HgAl2Po4 (I-4), Br_Po, on 1 of 20 sublattice sites by r2SCAN meta-GGA -> lattice parameter a 6.473 angstrom, length of lattice vector c 12.10 angstrom, mean distance between the dopant and its 3 nearest neighbours 2.906 angstrom, relative change in volume per atom 0.913 %
Ti3O5(OH)2 (C2/m) by HSE06 hybrid DFT -> lattice parameter a 16.290 angstrom, cell parameter along the b axis 3.728 angstrom, length of lattice vector c 9.408 angstrom, lattice angle β 99.65 deg
CdCoF5 (Immm), ferromagnetic configuration by HSE06 hybrid DFT -> lattice parameter a 3.826 angstrom, cell parameter along the b axis 6.551 angstrom, length of lattice vector c 8.049 angstrom, density ρ 4.385 g/cc, mean distance to the closest neighbouring atom 1.931 angstrom
PbN3Br (Pnma), C_N (site 3 of 3), on 1 of 24 sublattice sites by r2SCAN meta-GGA -> lattice parameter a 7.987 angstrom, cell parameter along the b axis 4.261 angstrom, length of lattice vector c 11.22 angstrom, mean dopant–nearest-neighbour distance 1.214 angstrom, relative change in volume per atom 0.035 %
Ti3SiC2 (P63/mmc) by HSE06+D3 -> lattice parameter a 3.006 angstrom, length of lattice vector c 17.376 angstrom; vs experiment: a = 3.065, c = 17.67 Å (powder, XRD)
Re3Ru (Imm2), -3.6% uniaxial strain along [001] by r2SCAN meta-GGA -> lattice parameter a 2.780 angstrom, cell parameter along the b axis 8.850 angstrom, length of lattice vector c 4.610 angstrom, density ρ 19.32 g/cc, mean distance to the closest neighbouring atom 2.685 angstrom, distance from rhenium to the closest atom in its first coordination shell 2.678 angstrom
Au2InGa2 (P63/mmc), uniaxially strained by +3% along [0001] by r2SCAN meta-GGA -> lattice parameter a 4.179 angstrom, length of lattice vector c 13.48 angstrom, density ρ 10.56 g/cc, mean distance to the closest neighbouring atom 2.671 angstrom, distance from gold to the closest atom in its first coordination shell 2.626 angstrom, maximum first-shell Au–neighbour separation r_max 3.033 angstrom; vs experiment: unstrained Au2InGa2 (P63/mmc): a = 4.205, c = 12.967 Å (powder X-ray diffraction)
MnFe2Ni (P4mm) by DFT (PBEsol) (remark: doubtful) -> lattice parameter a 2.432 angstrom, length of lattice vector c 7.026 angstrom
GdMnO3 (Pnma) by revPBE -> lattice parameter a 5.998 angstrom, cell parameter along the b axis 7.492 angstrom, length of lattice vector c 5.412 angstrom; vs experiment: a = 5.318, b = 5.866, c = 7.431 Å (orthorhombic distorted perovskite (Pbnm), single crystal, Pbnm setting, on the paper's own axes)
columbite MgNb2O6 by DFT (PBEsol) -> lattice parameter a 14.214 angstrom, cell parameter along the b axis 5.705 angstrom, length of lattice vector c 5.017 angstrom; vs experiment: a = 14.188, b = 5.7, c = 5.033 Å (diffraction, on the paper's own axes)
InGa5Sb6 (P3m1) by r2SCAN meta-GGA -> lattice parameter a 4.387 angstrom, length of lattice vector c 21.50 angstrom
Pd3Cu2 (R-3m) by r2SCAN meta-GGA -> lattice parameter a 2.706 angstrom, length of lattice vector c 32.38 angstrom, density ρ 10.83 g/cc, mean distance to the closest neighbouring atom 2.581 angstrom, average distance from Pd to its 12 nearest neighbors 2.725 angstrom
Pt2In (P63/mmc), -1% equibiaxial strain in (0001) by r2SCAN meta-GGA -> lattice parameter a 4.502 angstrom, length of lattice vector c 5.705 angstrom, density ρ 16.75 g/cc, mean distance to the closest neighbouring atom 2.684 angstrom, distance from platinum to the closest atom in its first coordination shell 2.599 angstrom, maximum first-shell Pt–neighbour separation r_max 2.965 angstrom
Pb2HgS2Cl2 (C2/m), +1% equibiaxial strain in (001) by HSE06 hybrid DFT -> lattice parameter a 14.38 angstrom, cell parameter along the b axis 4.318 angstrom, length of lattice vector c 9.125 angstrom, density ρ 5.487 g/cc, mean distance to the closest neighbouring atom 2.630 angstrom, distance from chlorine to the closest atom in its first coordination shell 2.963 angstrom
PbClBr (Pnma), In substituting for Pb, 1 in 8 by HSE06 hybrid DFT -> lattice parameter a 7.961 angstrom, cell parameter along the b axis 4.566 angstrom, length of lattice vector c 9.633 angstrom, mean distance between the dopant and its 9 nearest neighbours 3.324 angstrom, relative change in volume per atom 1.023 %
Sn3SbBi3 (P-1) by r2SCAN meta-GGA -> lattice parameter a 7.059 angstrom, cell parameter along the b axis 7.059 angstrom, length of lattice vector c 9.373 angstrom
Mg2Ir5GaB2 (P4/mbm), In substituting for Ga, 1 in 4 by r2SCAN meta-GGA -> lattice parameter a 9.454 angstrom, length of lattice vector c 2.938 angstrom, mean distance between the dopant and its 8 nearest neighbours 2.666 angstrom, relative change in volume per atom 1.592 %
Ca2MgSbBi (Cmc21) by r2SCAN meta-GGA -> lattice parameter a 4.689 angstrom, cell parameter along the b axis 17.62 angstrom, length of lattice vector c 7.412 angstrom, density ρ 4.719 g/cc, mean distance to the closest neighbouring atom 3.009 angstrom
rutile MgF2 (P42/mnm) by DFT (PBEsol) -> lattice parameter a 4.625 angstrom, length of lattice vector c 3.055 angstrom, density ρ 3.166 g/cc, mean distance to the closest neighbouring atom 1.984 angstrom, distance from fluorine to the closest atom in its first coordination shell 1.984 angstrom, maximum first-shell F–neighbour separation r_max 1.997 angstrom; vs experiment: a = 4.621, c = 3.05 Å (sellaite, rutile type, 291 K, X-ray diffraction), density 3.148 g/cm³ (sellaite)
vacancy-ordered double perovskite Cs2TeI6 by vdW-DF2 -> lattice parameter a 12.140 angstrom; vs experiment: a = 11.72 Å (cubic)
NbNi7 (P-6m2), Au substituting for Ni (site 3 of 3), 1 in 21 by r2SCAN meta-GGA -> lattice parameter a 5.082 angstrom, length of lattice vector c 4.135 angstrom, mean distance between the dopant and its 12 nearest neighbours 2.608 angstrom, relative change in volume per atom 2.773 %
Pt2CuIn (P4/mmm) by r2SCAN meta-GGA -> lattice parameter a 4.042 angstrom, length of lattice vector c 3.788 angstrom, mean distance to the closest neighbouring atom 2.769 angstrom, average distance from In to its 12 nearest neighbors 2.799 angstrom
Cr5NiTe8 (P2/m) by DFT (PBEsol) -> lattice parameter a 6.744 angstrom, cell parameter along the b axis 3.892 angstrom, length of lattice vector c 11.74 angstrom, density ρ 7.218 g/cc, mean distance to the closest neighbouring atom 2.663 angstrom, lattice angle β of the conventional cell 91.27 deg
W2Mo2CrN5 (P3m1), at a pressure of 5 GPa by r2SCAN meta-GGA -> lattice parameter a 2.826 angstrom, length of lattice vector c 27.99 angstrom, density ρ 11.70 g/cc, mean distance to the closest neighbouring atom 2.129 angstrom, distance from nitrogen to the closest atom in its first coordination shell 2.055 angstrom, maximum first-shell N–neighbour separation r_max 2.213 angstrom
PbLaAgS2Se (Cmcm) by HSE06 hybrid DFT -> lattice parameter a 4.153 angstrom, cell parameter along the b axis 13.46 angstrom, length of lattice vector c 11.21 angstrom, density ρ 6.324 g/cc, mean distance to the closest neighbouring atom 2.690 angstrom
Nb2Cu3 (I4/mmm) by r2SCAN meta-GGA -> lattice parameter a 3.127 angstrom, length of lattice vector c 14.63 angstrom, density ρ 8.743 g/cc, mean distance to the closest neighbouring atom 2.611 angstrom
Ba3P3O10Cl (Pca21) by r2SCAN+rVV10 -> lattice parameter a 14.157 angstrom, cell parameter along the b axis 5.565 angstrom, length of lattice vector c 14.117 angstrom; vs experiment: a = 14.277, b = 5.597, c = 14.159 Å (293 K, diffraction, on the paper's own axes)
LuNiGa5 (P4/mmm), +4.5% equibiaxial strain in (001) by r2SCAN meta-GGA -> lattice parameter a 4.375 angstrom, length of lattice vector c 6.444 angstrom, density ρ 7.838 g/cc, mean distance to the closest neighbouring atom 2.645 angstrom, distance from nickel to the closest atom in its first coordination shell 2.531 angstrom, maximum first-shell Ni–neighbour separation r_max 2.531 angstrom
In2Te5 (Cmc21) by r2SCAN+rVV10 -> lattice parameter a 4.324 angstrom, cell parameter along the b axis 16.66 angstrom, length of lattice vector c 13.68 angstrom, density ρ 5.846 g/cc, mean distance to the closest neighbouring atom 2.818 angstrom
TaW3 (P4/mmm), Sc_Ta, on 1 of 8 sublattice sites by r2SCAN meta-GGA -> lattice parameter a 4.520 angstrom, length of lattice vector c 3.198 angstrom, mean distance between the dopant and its 8 nearest neighbours 2.795 angstrom, relative change in volume per atom 0.155 %
Nb2Ir3Ru3 (P-3m1) by r2SCAN meta-GGA -> lattice parameter a 5.530 angstrom, length of lattice vector c 8.863 angstrom, density ρ 15.08 g/cc, mean distance to the closest neighbouring atom 2.712 angstrom
ScAgZn2 (F-43m), Pd_Ag, on 1 of 8 sublattice sites by r2SCAN meta-GGA -> lattice parameter a 6.413 angstrom, mean distance between the dopant and its 8 nearest neighbours 2.738 angstrom, relative change in volume per atom -0.563 %